Experiment gives SrSe (Fm-3m) at ambient pressure a volume of 30.23 Å³/atom (diffraction). We ran PBE on NaCl-type SrSe (at a pressure of 8 GPa) and found that its V/N is 27 A^3/atom.